Crystal & Symmetry & Case & observed & Method & Remark & Result \\
\hline
Na(110) bonded to TaN-ended Ta$_2$N(10$\bar{1}$1) (ε-Fe2N type) & - & - & - & r²SCAN+rVV10 & - & reversible work per unit area to separate the interface into two free surfaces 1.16 J/m2; W$_{adh}$ (upper limit 2 × metal surface energy) 0.526 J/m2; Young's contact angle 0 °; interface spacing 2.12 Å \\
Eu$_2$Zn$_2$As$_3$ & C2/m, monoclinic & - & - & r²SCAN+rVV10 & - & bulk modulus 62 GPa \\
tetragonal Mg$_2$TiO$_4$ & - & - & Mg2TiO4 (Fd-3m): formation enthalpy -2164 kJ/mol (298 K) & DFT (LDA) & doubtful: it includes the strain energy of another functional's geometry & heat of formation -3.22 eV/atom \\
Ca$_5$Mg & Cmmm, orthorhombic & - & - & DFT (r2SCAN) & - & imaginary part of the dielectric constant due to interband transitions at 3 eV 1.7; imaginary part of the dielectric constant due to interband transitions at 5 eV 2.9 \\
SrY2O4 & Cmcm & Na substituting for Sr, 1 in 4 & undoped SrY2O4 (Pnma): band gap 6.1 eV (vacuum-ultraviolet reflectance) & DFT (PBEsol) & - & computed maximum bandgap in the neighbourhood of the Fermi energy 3.180 eV; computed highest occupied to lowest unoccupied eigenvalue gap 0.000 eV \\
wurtzite CdTe & - & - & CdTe (F-43m): highest zone-centre phonon 141 cm⁻¹ (Raman scattering) & AM05 & without LO-TO splitting & maximum zone-center phonon frequency (no LO-TO splitting) 141 cm⁻¹ \\
ordered AlP$_{0.6}$As$_{0.4}$ & Imm2, orthorhombic & P = 1 GPa & - & DFT (PBEsol) & - & softest optical mode frequency at q = 0 (negative if unstable) 77.69 cm⁻¹; κ$_l$,avg (300 K) 35.87 W m-1 K-1; directionally averaged lattice thermal conductivity at 300 K without isotope scattering 35.87 W m-1 K-1 \\
CaAgAs & P$\bar{6}$2m, hexagonal & (20$\bar{2}$1) face & - & DFT (r2SCAN) & - & surface energy 0.85 J/m2 \\
SrV$_2$O$_6$ & C2/m, monoclinic & oxygen-site vacancy, 4i site at (0.02, 0, 0.68) & - & hybrid DFT (HSE06) & further charges may be stable; The perfect crystal gains by a distortion that a defect or a carrier set off in another calculation, so it is probably unstable at 0 K, and these numbers are for the undistorted form & (+2/+1) thermodynamic transition level above the valence band edge 1.81 eV; (+2/+1) thermodynamic transition level below the conduction band edge 2.19 eV \\
ordered Cd$_{0.75}$Hg$_{0.25}$S$_{0.5}$Se$_{0.5}$ & R3m, rhombohedral & +3% equibiaxial strain in (10$\bar{1}$0), other strain components zero & - & DFT (r2SCAN) & - & strain energy E$_s$ 17.79 meV/atom; average in-plane stress (tensile positive) 3.266 GPa \\
zinc-blende Ge$_{0.5}$Si$_{0.5}$ & F$\bar{4}$3m, cubic & nitrogen interstitial, in the growth limit that most favours this defect & - & r²SCAN with HSE06 band edges & - & ΔE$_f$(q = +1) with the Fermi energy at the VBM 3.35 eV; ΔE$_f$(q = 0) with the Fermi energy at the VBM 3.71 eV; ΔE$_f$(q = -1) with the Fermi energy at the VBM 4.33 eV \\
trigonal Te & P3121 & F on Te's site & - & hybrid DFT (HSE06) & - & (+1/0) thermodynamic transition level above the valence band edge 0.26 eV; (0/−1) thermodynamic transition level above the valence band edge 0.29 eV \\